DFT results

Within PBEsol, monoclinic O6PtY2Zn (space group C2/m) is found to have a volume of 11.7 Å^3/atom.
Within PBEsol, rhombohedral Al5CoCu (space group R3m) is found to have a volume of 14.1 Å^3/atom.
Within HSE06, trigonal CGe3Si4 (space group P3m1) is found to have a volume of 18.4 Å^3/atom.
Within PET-OMat-S (machine-learned potential), γ-N3Nb4 (-1.5% strain applied along the [110] axis) is found to have a volume of 12.1 Å^3/atom.
Within r2SCAN, orthorhombic Ba12Cu5In (space group Immm) is found to have a volume of 41.2 Å^3/atom.
orthorhombic CaCuScTe3 (space group Pnma) was studied in r²SCAN+rVV10, where its volume equals 26.2 Å^3/atom.
Within HSE06, hexagonal Ni3Sb (space group P63/mmc) is found to have a volume of 12.5 Å^3/atom. As measured, Ni3Sb (Pmmn) has a volume of 13.02 Å³/atom (diffraction).
Within r²SCAN+rVV10, tetragonal Cl6Cs2IPd (space group I4/mmm) is found to have a volume of 31.2 Å^3/atom.
Within r²SCAN+rVV10, trigonal InSSb (space group P3m1) is found to have a volume of 29.6 Å^3/atom.
Within sX-LDA, orthorhombic InN4Sc2Y (space group Cmmm) (biaxial ε_∥ = +0.5%, (001) plane) is found to have a volume of 12.2 Å^3/atom.
monoclinic CaCuGaLaO5 (space group Cm) was studied in r2SCAN, where its volume equals 13.0 Å^3/atom.
orthorhombic Cu4NbTi (space group Immm) was studied in HISS, where its volume equals 13.4 Å^3/atom.